1. Ti2CoCu [I4/mmm]: DFT (r2SCAN) (remark: doubtful) cell volume per atom 13.7 Å^3/atom
2. Y6RuI10 [P-1, triclinic]: r²SCAN+rVV10 shifted to the HSE06 gap calculated onset–gap separation (E_onset − E_gap) 0.06 eV, direct absorption onset at α = 10 μm⁻¹ 0.90 eV, α at 589 nm (direct transitions only) 8.9 per μm, ideal solar cell efficiency for a 0.5 μm thick absorber with direct absorption only 17.0 %
3. PdPtCuAu [P4mm, tetragonal]: DFT (r2SCAN) size of the Cu NMR quadrupolar coupling CQ 1.99 MHz, highest Cu NQR frequency 0.995 MHz
4. Pb2ZnO2Br2 [C2/m]: rVV10 (remark: without LO-TO splitting) highest optical phonon frequency at Γ 561 1/cm
5. C14H12CaN2O10 [P-1, triclinic]: r²SCAN+rVV10 hole mass along an axis tilted 22° from [1−11] 12 m0, effective hole mass along a direction tilted 19° from the normal to the b–c plane 18 m0, hole mass along an axis tilted 17° from [011] 41 m0
6. Rb3YCl6 [C2/c, monoclinic]: r²SCAN+rVV10 occupation n_4p per Rb atom 6.0, mean energy of the filled rubidium 4p states measured from the valence band edge -8.48 eV, occupation n_4d per Y atom 1.6, occupation n_3p per Cl atom 5.6, mean energy of the filled chlorine 3p states measured from the valence band edge -1.05 eV
7. epsilon-Fe3Ge, ↑↑ spin arrangement: DFT-LDA DOS near EF (about ±0.4 eV) 0.961 states/eV per atom, spin polarization near the Fermi level -27.29 %, maximum local spin moment 2.021 Bohr magnetons [experimental value: Fe3Ge (hexagonal kagome, Mn3Sn type, P63/mmc): ordered moment 2 μB (for Fe)]
8. Ca(111) on top of AlGaN2(010) [wurtzite (10-10)], fit 2: r²SCAN+rVV10 closest atomic contact across the interface 2.41 Å, interface dipole (ID) -1.37 eV
9. Mg5Se4S [Immm, orthorhombic], conduction electrons: HSE06 + spin-orbit coupling thermoelectric power at 900 K and a carrier density of 1e+18 cm⁻³ -576 μV K⁻¹, thermoelectric power at 900 K and a carrier density of 1e+19 cm⁻³ -378 μV K⁻¹, thermoelectric power at 900 K and a carrier density of 1e+20 cm⁻³ -190 μV K⁻¹
10. Ag6PdF8 [P-31m, trigonal]: hybrid DFT (HSE06) calculated E_gap 2.10 eV
11. BaAl4S7 [Pmn21, orthorhombic], Ba(i), defect formation energy minimized over growth conditions: r²SCAN with HSE06 band edges (remark: further charges may be stable) formation energy for EF in the middle of the band gap 3.57 eV
12. Bi10O12(SeO4)3 [C2], electrons: r²SCAN + spin-orbit coupling thermoelectric power at 600 K and a carrier density of 1e+18 cm⁻³ -602 μV K⁻¹, thermoelectric power at 600 K and a carrier density of 1e+19 cm⁻³ -404 μV K⁻¹, thermoelectric power at 600 K and a carrier density of 1e+20 cm⁻³ -209 μV K⁻¹, thermoelectric power at 600 K and a carrier density of 1e+21 cm⁻³ -44 μV K⁻¹
13. sodium trihydrogen selenite [P21/c, monoclinic]: r²SCAN shifted to the HSE06 gap direct absorption onset at α = 1 μm⁻¹ 5.83 eV, calculated onset–gap separation (E_onset − E_gap) 0.08 eV, direct absorption onset at α = 10 μm⁻¹ 6.15 eV, α at 589 nm (direct transitions only) 0.00 per μm, ideal solar cell efficiency for a 0.5 μm thick absorber with direct absorption only 0.0 %
14. SrGa2Si2O8 feldspar: hybrid DFT (HSE06) calculated E_gap 5.86 eV
15. triiron phosphide [I-4, tetragonal]: vdW-DF2 formation enthalpy -0.13 eV atom⁻¹ [experimental value: formation enthalpy -39 kcal/mol (298 K)]
16. Tb2Ni2Sn [P4/mbm], (100) surface, 7.2 Å film: PBEsol+SOC DOS near EF (about ±0.2 eV) 3.539 states/eV per atom, maximum local spin moment 5.748 Bohr magnetons, maximum on-site orbital magnetic moment (absolute value) 1.926 Bohr magnetons
17. yttrium orthoscandate [Ibca, orthorhombic]: PBE0 optical dielectric constant 3.74, minimum optical phonon frequency at q = 0 128 1/cm, highest Γ-point phonon frequency including LO–TO splitting 688 1/cm
18. hafnium silicon telluride [P4/nmm, tetragonal]: DFT (PBEsol) cell volume per atom 20.9 Å^3/atom [experimental value: volume 21.84 Å³/atom (diffraction)]
19. CsNdSe2 [R-3m, rhombohedral], lattice fixed to that of CsNdS2: DFT (PBEsol) average nearest-neighbor distance 2.995 Å, average distance from the Se site to its 3 nearest neighbors 2.859 Å
20. Ba5Nb2O10 [Cmc21], (110) surface, ending in half a plane of Ba4O2 over O, from the bulk band edges: DFT (r2SCAN) E_vac − E_CBM 0.39 eV
21. CsKS [R-3m, rhombohedral]: DFT (r2SCAN) cell volume per atom 39.7 Å^3/atom
22. UHSeS [R3m]: r²SCAN+rVV10 electron effective mass 8.20 m0
23. Ba3Bi2O5Se [P4/mmm]: DFT (r2SCAN) lowest Γ-point phonon frequency excluding acoustic modes (imaginary reported as negative) -39.84 1/cm
24. Hf4ZrTi3 [Pmm2]: DFT (r2SCAN) mean Bader basin volume V_Bader of Hf 21.8 Å^3, mean Bader basin volume V_Bader of Zr 23.1 Å^3, mean Bader basin volume V_Bader of Ti 18.1 Å^3
25. Sc2CrTeO8 [Cmmm, orthorhombic]: DFT (r2SCAN) energy above the ground-state hull 76 meV per atom, cohesive energy Ec 5.54 eV atom⁻¹, crystal density 4.88 g/cm^3, heat of formation with spin-orbit effects included -2.487 eV atom⁻¹
26. BaPtSeO6 [P312, trigonal]: DFT (r2SCAN) mean net atomic charge of Ba from Bader analysis 1.72 e, mean net atomic charge of Pt from Bader analysis 1.65 e, mean net atomic charge of Se from Bader analysis 2.79 e, mean net atomic charge of O from Bader analysis -1.03 e
27. HfZr2Fe4As4 [Pm, monoclinic]: DFT (r2SCAN) maximum spin moment within an atomic sphere 2.63 Bohr magnetons
28. CaFe12B6 [R-3m, rhombohedral]: DFT (r2SCAN) occupation n_3d per Fe atom 6.7, EF-referenced center of mass of the occupied Fe 3d partial DOS -2.91 eV, occupation n_2p per B atom 2.8, EF-referenced center of mass of the occupied B 2p partial DOS -4.14 eV
29. TiSnO4 [Cm, monoclinic], conduction electrons: r²SCAN + spin-orbit coupling thermoelectric power at 300 K and a carrier density of 1e+18 cm⁻³ -538 μV K⁻¹, thermoelectric power at 300 K and a carrier density of 1e+19 cm⁻³ -341 μV K⁻¹, thermoelectric power at 300 K and a carrier density of 1e+20 cm⁻³ -161 μV K⁻¹, thermoelectric power at 300 K and a carrier density of 1e+21 cm⁻³ -56 μV K⁻¹
30. BaO(100) deposited on PtP2(100): r²SCAN+rVV10 with HSE06 band edges valence-band offset (film minus the substrate) -2.33 eV, conduction-band offset (film minus the substrate) -0.857 eV
31. Sc3Hf2Al3 [Immm, orthorhombic]: DFT (r2SCAN) bulk resistivity times mean free path along the axis where the product is largest 130 ×10⁻¹⁶ Ω m²
32. BaSrZn4 [Imm2, orthorhombic]: r²SCAN+D3(BJ)+SOC DOS near EF (about ±0.2 eV) 0.544 states/eV per atom